formula & space group & case & functional & remark & result & experimental value \\
\hline
C3 Nb1 V1 W1 & I4mm, No. 107 & +1.5% uniaxial strain along [100] & PET-MAD-S 1.6 (machine-learned potential) & - & lowest optical phonon at the zone centre (negative if imaginary) 56.61 cm⁻¹ & - \\
In4 La4 S1 Se1 & C2/m, No. 12 & - & DFT-PBEsol & - & volume 27.4 Å³/atom & - \\
ordered Mg$_{0.5}$Cd$_{0.5}$Te & I$\bar{4}$2d, No. 122 & bands: hse06, direction: fastest, kelvin: 300, field: 100, length: 50 & ensemble Monte Carlo (on r2SCAN's valleys corrected by HSE06) & - & maximum drift velocity of electrons 1.43 10⁷ cm/s; field at which electrons reach 90% of their maximum velocity 24 kV/cm; field at the electrons' peak velocity 31 kV/cm; fall of the electrons' velocity between the field of its maximum and twice that field 35 %; drift velocity of electrons at 100 kV/cm 0.68 10⁷ cm/s; mean energy of electrons at 100 kV/cm 0.734 eV & - \\
ScZr2P3 & Pnma & - & DFT (r2SCAN) & - & interband ε2 (0.5 eV) 32; interband ε2 (0.75 eV) 12; interband ε2 (1 eV) 8.9; interband ε2 (1.25 eV) 7.1; interband ε2 (1.5 eV) 7.0; interband ε2 (2 eV) 7.4 & - \\
Cu2 Ge1 Se4 Sr1 & Ama2, No. 40 & La incorporated on the Sr sublattice & r2SCAN with HSE06 band edges & - & transition level above valence band (+1/-1) 1.53 eV; transition level below conduction band (+1/-1) 0.17 eV & - \\
4H-carborundum & P6$_3$mc, No. 186 & B incorporated on the C sublattice paired with the Si vacancy & DFT (r2SCAN) & B_C–v_Si(0) can rearrange into a lower defect; B_C–v_Si can rearrange into a lower defect & metastable transition level above valence band (+1/0) -0.13 eV & - \\
Ag5 In4 & P$\bar{1}$, No. 2 & - & DFT (r2SCAN) & - & states at the Fermi level per eV per atom of its element (Ag 4d) 0.055; states at the Fermi level per eV per atom of its element (In 5s) 0.13; states at the Fermi level per eV per atom of its element (In 5p) 0.38 & - \\
BaPd2InSi & P4/nmm & - & DFT (r2SCAN) & - & mean Bader charge (Ba) 1.27 e; mean Bader charge (Pd) -0.82 e; mean Bader charge (In) 0.16 e; mean Bader charge (Si) 0.21 e & - \\
Al1 C1 N1 Si1 & R3m, No. 160 & - & hybrid DFT (HSE06) & - & net moment 0.00 μB/atom & - \\
scheelite-type hafnium(IV) silicate & I4$_1$/a, No. 88 & - & DFT (r2SCAN) & - & highest polar longitudinal frequency 1025 cm-1 & - \\
Sn2Sb2Te5 & P-3m1 & holes & r2SCAN+SOC & The undoped crystal's own electrons and holes change the coefficient by 10 μV/K or more up to 10¹⁸ per cm³ at 300 K, up to 10¹⁹ at 600 K and up to 10²⁰ at 900 K, and the second set's often at heavier doping and lower temperature too. Those values hang on the gap, and on giving electrons and holes the same relaxation time. r2SCAN usually makes a gap too narrow. HSE06 gives these bands a gap of 0.15 eV & Seebeck coefficient at 900 K (doping 1e+18 per cm³) 132 μV/K; Seebeck coefficient at 900 K (doping 1e+19 per cm³) 157 μV/K; Seebeck coefficient at 900 K (doping 1e+20 per cm³) 214 μV/K & - \\
Rb2GdScO4 & P2/m & - & PBEsol ΔSCF, scaled to measurement & - & estimated energy of Ce³⁺'s lowest 4f-5d absorption 2.11 eV & - \\
fergusonite-type europium tantalate & - & - & r2SCAN and HSE06 & - & electronic permittivity 4.23; ionic permittivity 14.6; refractive index 2.06; birefringence 0.100; reflectance below the gap 0.120; electronic polarisability 9.45 Å³ per formula unit & - \\
Hf2CuSi4 & Cmcm & (151) surface & DFT (r2SCAN) & - & surface energy 1.86 J/m2 & - \\
Al1 Mo1 Ni2 & P4/mmm, No. 123 & +3% shear strain between [110] and [001] & PET-OMat-S (machine-learned potential) & - & lowest optical phonon at the zone centre (negative if imaginary) 151.6 cm⁻¹ & - \\
Cu3Zn2Al8 & Cmmm & - & DFT (r2SCAN) & - & unscreened plasma energy of free electrons 5.62 eV; least unscreened plasma energy over polarisations 5.48 eV; lowest plasmon 15.38 eV; sunlight absorbed by an opaque piece 32 %; daylight through a 10 nm film 8 %; width of hyperbolic range 0.00 eV & - \\
β-trisilicon tetranitride & - & Al incorporated on the Si sublattice paired with O incorporated on the N sublattice & hybrid DFT (HSE06) & the host may rearrange around Al_Si–O_N(-2) & net spin moment (charge -2) 0 μB & - \\
Nb1 Si6 W2 & C222, No. 21 & - & DFT (r2SCAN) & - & unscreened plasma energy of free electrons 2.96 eV; least unscreened plasma energy over polarisations 2.24 eV; sunlight absorbed by an opaque piece 51 %; daylight through a 10 nm film 16 %; width of hyperbolic range 0.22 eV; mean interband ε2 from 800 to 2500 nm 11 & - \\
As2 Sr4 Te1 & Fd$\bar{3}$m, No. 227 & - & r2SCAN+rVV10 & - & electron density of states mass 0.38 m_e; effective density of conduction states at 300 K 6e+18 per cm³; distance to the next conduction band 0.87 eV; hole mass 3.2 m_e; hole density of states mass 8.7 m_e; effective density of valence states at 300 K 6.5e+20 per cm³ & - \\
Se4 Y3 & C2/m, No. 12 & - & r2SCAN+rVV10 & - & bulk modulus 52 GPa & - \\
VCuZn2 & P4/mmm & - & DFT (r2SCAN) & - & plasma frequency 5.24 eV; rms Fermi velocity 6.62 ×10⁵ m/s; resistivity times mean free path 12.6 ×10⁻¹⁶ Ω m²; lowest plasma frequency 4.08 eV; highest plasma frequency 5.74 eV; resistivity times mean free path along best axis 10.7 ×10⁻¹⁶ Ω m² & - \\
C5H18Cl3N5O3RuS & P21 & - & r2SCAN+rVV10 & - & quadrupole coupling size (S) 16.6 MHz; highest NQR line (S) 8.32 MHz & - \\
1T-TiS2 & P-3m1 & - & GFN1-xTB (tight binding) & doubtful: it relaxed to a cell whose proportions differ from the given one's by over 8% & volume 17.3 Å³/atom & volume 18.96 Å³/atom (diffraction) \\
BaFe2(P2O7)2 & P-1 & - & r2SCAN+U & - & electrons per atom (filled shells, O 2p) 5.1; band centre from the valence band top (filled shells, O 2p) -2.82 eV & - \\